Calculated properties

Calculations on V2CTe in P63/mmc with PBEsol+DMFT yield a Sommerfeld parameter γ of 12.168 mJ/(mol K²).
Calculations on VW in Pm-3m (superlattice, 1/1 stacking) with PBEsol+DMFT yield a Sommerfeld parameter γ of 4.654 mJ/(mol K²).
Calculations on TiAl8 in I4/mmm with PBEsol+DMFT yield a Sommerfeld parameter γ of 13.986 mJ/(mol K²).
Calculations on Heusler AlCo2Ti with PBEsol+DMFT yield a Sommerfeld parameter γ of 17.468 mJ/(mol K²).
With PBEsol+DMFT, we obtain for RbRuS2 in C2/c (at p = 6 GPa) a Sommerfeld parameter γ of 5.392 mJ/(mol K²).
Calculations on ZrNbSe4 in I-4m2 (-1.5% uniaxial strain along [001]) with PBEsol+DMFT yield a Sommerfeld parameter γ of 6.066 mJ/(mol K²).
With PBEsol+DMFT, we obtain for the (100) surface plane of CaGeNi in P4/nmm (6.2-Å-thick slab) a Sommerfeld parameter γ of 4.668 mJ/(mol K²).
Calculations on AgAl2Cu3Ni2 in R3m with PBEsol+DMFT yield a Sommerfeld parameter γ of 8.512 mJ/(mol K²).
With PBEsol+DMFT, we obtain for Ru7Co in Fm-3m a Sommerfeld parameter γ of 24.280 mJ/(mol K²).
With PBEsol+DMFT, we obtain for Ta2RuCN2 in Pm a Sommerfeld parameter γ of 9.132 mJ/(mol K²).
With PBEsol+DMFT, we obtain for LaNi2P2 in I4/mmm (at p = 6 GPa) a Sommerfeld parameter γ of 4.585 mJ/(mol K²). In the lab, LaNi2P2 (I4/mmm) shows a Sommerfeld coefficient of 7.4 mJ/(mol K²) (at low temperatures, from the heat capacity, on a polycrystal).
Calculations on Au6NbNi in P4/mmm with PBEsol+DMFT yield a Sommerfeld parameter γ of 40.584 mJ/(mol K²).
Calculations on the (001) surface of V4AgTe8 in F-43m (5.4 Å film) with PBEsol+DMFT yield a Sommerfeld parameter γ of 183.3 mJ/(mol K²).
With PBEsol+DMFT, we obtain for Cu3Mg2S4Te in R3m a Sommerfeld parameter γ of 13.82 mJ/(mol K²).
With PBEsol+DMFT, we obtain for AsMg2Ni4P3 in Amm2 a Sommerfeld parameter γ of 10.22 mJ/(mol K²).
Calculations on Ti3InN in Pm-3m with PBEsol+DMFT yield a Sommerfeld parameter γ of 14.820 mJ/(mol K²).
With PBEsol+DMFT, we obtain for L12 PtNi3 in Pm-3m (+3.6% shear strain between [110] and [001]) a Sommerfeld parameter γ of 41.08 mJ/(mol K²).
With PBEsol+DMFT, we obtain for B20 MnSi a Sommerfeld parameter γ of 10.494 mJ/(mol K²). In experiments on it, the Sommerfeld coefficient is 38 mJ/(mol K²) (early sample of moderate quality, heat capacity).
With PBEsol+DMFT, we obtain for ordered Zr0.5Ti0.5N in P-3m1 a Sommerfeld parameter γ of 1.794 mJ/(mol K²).
Calculations on BFe2 in I4/mcm ((001)-plane biaxial strain: -1.2%) with PBEsol+DMFT yield a Sommerfeld parameter γ of 29.958 mJ/(mol K²). When unstrained BFe2 (I4/mcm) is measured, the Sommerfeld coefficient is 10.641 mJ/(mol K²).
Calculations on Ti2AlN in P63/mmc (-1% biaxial strain in the (0001) plane) with PBEsol+DMFT yield a Sommerfeld parameter γ of 4.944 mJ/(mol K²). In experiments on unstrained Ti2AlN (MAX phase, P63/mmc), the Sommerfeld coefficient is 5.92 mJ/(mol K²) (low-temperature heat capacity).
Calculations on CoCuNi2 in P4/mmm with PBEsol+DMFT yield a Sommerfeld parameter γ of 82.20 mJ/(mol K²).
With PBEsol+DMFT, we obtain for Mg3RhGa2 in Immm (+1% uniaxial strain along [100]) a Sommerfeld parameter γ of 6.420 mJ/(mol K²).
Calculations on FeSe2Tl in C2/m (-1% uniaxial strain parallel to [010]) with PBEsol+DMFT (remark: not the ground state) yield a Sommerfeld parameter γ of 10.448 mJ/(mol K²).
With PBEsol+DMFT, we obtain for GaNiZr4 in I422 a Sommerfeld parameter γ of 15.744 mJ/(mol K²).
With PBEsol+DMFT, we obtain for CuNi2Sn in P4/mmm a Sommerfeld parameter γ of 6.712 mJ/(mol K²).
Calculations on the (010) surface of Sc2V2O7 in C2/m (8.9 Å film) with PBEsol+DMFT yield a Sommerfeld parameter γ of 97.36 mJ/(mol K²).
Calculations on La4RuAu in Cmmm with PBEsol+DMFT yield a Sommerfeld parameter γ of 13.548 mJ/(mol K²).
Calculations on C15 Ni2Y with PBEsol+DMFT yield a Sommerfeld parameter γ of 3.087 mJ/(mol K²).
With PBEsol+DMFT, we obtain for BaCaMo4O8 in Amm2 a Sommerfeld parameter γ of 16.76 mJ/(mol K²).
With PBEsol+DMFT, we obtain for Mo2S2SeTe in P3m1 a Sommerfeld parameter γ of 5.634 mJ/(mol K²).
With PBEsol+DMFT, we obtain for Sc3RhIn3Sn2 in P-62m a Sommerfeld parameter γ of 7.137 mJ/(mol K²).